DFT results

Q: What does LDA give for LiMn$_2$Rh$_3$ [P4/mmm, No. 123]?
A: The N(E) within ~0.2 eV of E$_F$ is 0.899 states/eV per atom, the spin polarisation of the electronic states near the Fermi level is 63.89 % and the max. atomic spin moment m$_s$ is 3.036 Bohr magnetons.

Task: estimate the r2SCAN result for Na$_6$PbO$_5$ [I4mm, No. 107].
Answer: Na-projected mean phonon frequency 210 cm⁻¹, Pb-projected mean phonon frequency 132 cm⁻¹ and O-projected mean phonon frequency 339 cm⁻¹

Task: estimate the r²SCAN with HSE06 band edges result for a vacancy on the selenium sublattice (VSe) in ZnBe$_2$Se$_3$ [Cc, No. 9] (at (0.14, 0.1, 0.39), Wyckoff 4a) (remark: further charges may be stable).
Answer: 300 K emission peak width (FWHM) for capture of a CBM electron by the +2 charge state 0.50 eV

Q: What does r²SCAN + spin-orbit coupling give for C$_{18}$H$_{16}$ClN$_2$OP [P$\bar{1}$, No. 2]?
A: The energy separation of the spin-split valence bands is 0.00 meV, the VB spin-splitting coefficient α is 0.00 eV Å, the CB spin splitting is 0.00 meV and the spin-splitting coefficient α$_{CB}$ is 0.00 eV Å.

Q: What does r2SCAN give for BaSnV$_2$O$_8$ [C2/m, No. 12]?
A: The optical permittivity ε$_{opt}$ is 3.43, the vibrational part of the static dielectric constant is 7.77, the optical index n is 1.85, the optical birefringence is 0.072, the sub-gap reflectivity R is 0.089 and the electronic polarisability is 20.3 Å³ per formula unit.

Task: estimate the r²SCAN+rVV10 result for C$_{32}$H$_{28}$Cl$_2$CuN$_4$ [P$\bar{1}$, No. 2].
Answer: distance to the convex hull 186 meV atom⁻¹, crystal binding energy relative to isolated atoms 5.10 eV/atom and density 1.56 g cm⁻³

Q: What does diffusion Monte Carlo on cohesion (with LDA's fixed nodes, against r²SCAN) give for SiOI$_2$ [Pna2$_1$, No. 33]?
A: The DMC correction to E$_{coh}$ is 0.08 eV/atom.

Q: What does PET-OMat-S (machine-learned potential) give for LaTlSeTe [P$\bar{6}$m2, No. 187]?
A: The volume is 36 Å3/atom.

Q: What does r2SCAN give for a dilute W solute in HfZrC2 [P4/mmm]?
A: The ΔH$_{sol}$(W) is -0.21 eV, the solution energy of W referenced to its chemical potential at saturation is 0.14 eV and the volume change per W solute atom is -7.3 Å³.

Q: What does r²SCAN+rVV10 give for CsLaZn$_2$Br$_8$ [R$\bar{3}$, No. 148]?
A: The average QTAIM charge of Cs is 0.87 e, the average QTAIM charge of La is 2.04 e, the average QTAIM charge of Zn is 1.03 e and the average QTAIM charge of Br is -0.62 e.

Q: What does PET-MAD-S 1.6 (machine-learned potential) give for LiK$_2$BiBr$_6$ [R3, No. 146]?
A: The volume is 33 Å3/atom.

Task: estimate the r²SCAN+rVV10 result for RuB$_2$ (110)/BaNb$_4$O$_6$ (001).
Answer: interface separation energy 1.46 J m-2, minimum atom–atom distance between film and substrate 2.34 angstrom and contact potential V$_c$ 1.99 eV

Q: What does r2SCAN give for DyPt2Si2 [P4/nmm, No. 129]?
A: The L* (CIELAB colour) is 71, the redness (a*) is 0.00, the CIELAB b* is 7 and the colour coordinate C* (CIELAB) is 7.

Q: What does r2SCAN give for elpasolite Rb$_2$NaErF$_6$ (remark: 4f levels left out)?
A: The dE_g/dP is 124 meV/GPa, the computed band gap volume deformation potential is -5.21 eV, the computed dE_g^dir/d ln V is -5.21 eV and the B is 42.2 GPa.

Task: estimate the r²SCAN+rVV10 result for amorphous Ga38Bi36Te26 oxide (remark: a learned potential made the glass; this method failed its lab check; its conductivities tend to be low).
Answer: thermal conductivity (Allen-Feldman, 600 K) 0.592 W m-1 K-1

Q: What does r²SCAN+U give for ScW$_4$O$_{12}$ [C2/m, No. 12]?
A: The C$_{44}$ is 54.5 GPa, the C$_{55}$ is 205 GPa, the C$_{66}$ is 54.5 GPa, the C$_{15}$ is -26.9 GPa and the C$_{25}$ is 63.3 GPa.

Q: What does PBEsol give for Cd$_3$S$_2$Se [C2/c, No. 15]?
A: The arithmetic mean of the Voigt and Reuss shear moduli is 35.26 GPa, the VRH-averaged elastic modulus E is 92.12 GPa, the ν (Hill average) is 0.306, the longitudinal acoustic velocity (polycrystalline average) is 4.427 km s⁻¹, the S-wave velocity of the polycrystalline material is 2.339 km s⁻¹ and the Debye temperature derived from elastic moduli is 283.8 K.

Q: What does HSE06+D3 give for Cu$_2$TeBr$_6$ [R$\bar{3}$, No. 148] (+2.4% strain along [1$\bar{1}$00], no Poisson relaxation)?
A: The lowest Γ-point phonon frequency excluding acoustic modes (imaginary reported as negative) is 38.58 cm⁻¹.

Q: What does HSE06 give for W$_3$Zn$_2$CdMg$_6$ [Fmmm, No. 69]?
A: The computed band-gap energy is 0.0 eV.

Q: What does r2SCAN give for CsAu$_2$In$_2$ [C2/m, No. 12]?
A: The shear modulus G is 11 GPa and the Young's modulus is 29 GPa.

In experiments on CsPbCl3 (Pnma), the density is 4.24 g/cm³ (orthorhombic, 298 K) and the bulk modulus is 25.4 GPa (3D perovskite, single crystal, equation-of-state fit to published single-crystal X-ray data). In experiments on CsPbCl3 (cubic perovskite, Pm-3m), the shear modulus is 5.67 GPa (323 K, Hill average of single-crystal constants, pulse ultrasonic elastic constants) and the Poisson's ratio is 0.373 (323 K, Hill average of single-crystal constants, pulse ultrasonic elastic constants).
Q: What does r²SCAN+rVV10 give for orthorhombic cesium lead chloride [Pnma, No. 62]?
A: The shear modulus G is 7.6 GPa, the Young's modulus is 20.7 GPa, the Poisson ratio (ν) is 0.35, the density is 4.29 g cm⁻³, the B is 22.8 GPa and the universal anisotropy index A^U is 2.2.

Q: What does r²SCAN+rVV10 give for AgAuGa$_2$Te$_4$ [I$\bar{4}$, No. 82] (temperature: 300 K)?
A: The κ$_L$ along a in a single 100 nm grain is 0.48 W m-1 K-1, the lattice thermal conductivity κ$_L$ of an individual 100 nm crystallite along the b axis is 0.48 W m-1 K-1 and the lattice thermal conductivity κ$_L$ of an individual 100 nm crystallite along the c axis is 0.40 W m-1 K-1.

Q: What does r2SCAN give for Y$_3$Co$_4$Al$_{12}$ [P6$_3$/mmc, No. 194]?
A: The optical absorption per unit volume of a small spherical particle in water between 400 and 700 nm is 11 μm²/μm³ and the optical absorption per unit volume of a small spherical particle in water between 700 and 1350 nm is 3.4 μm²/μm³.

Task: estimate the r²SCAN with HSE06 band edges result for a europium-on-bismuth substitution (EuBi) in BiGaTeO$_6$ [P312, No. 149] (remark: further charges may be stable; Its formation energy is below zero at every Fermi level, so either the crystal takes up this defect in bulk, or a competing phase that would limit it isn't listed).
Answer: (0/1-) level relative to the valence band maximum 2.37 eV, (0/1-) level's depth below the conduction band minimum 1.21 eV, (1-/3-) level relative to the valence band maximum 2.92 eV and (1-/3-) level's depth below the conduction band minimum 0.67 eV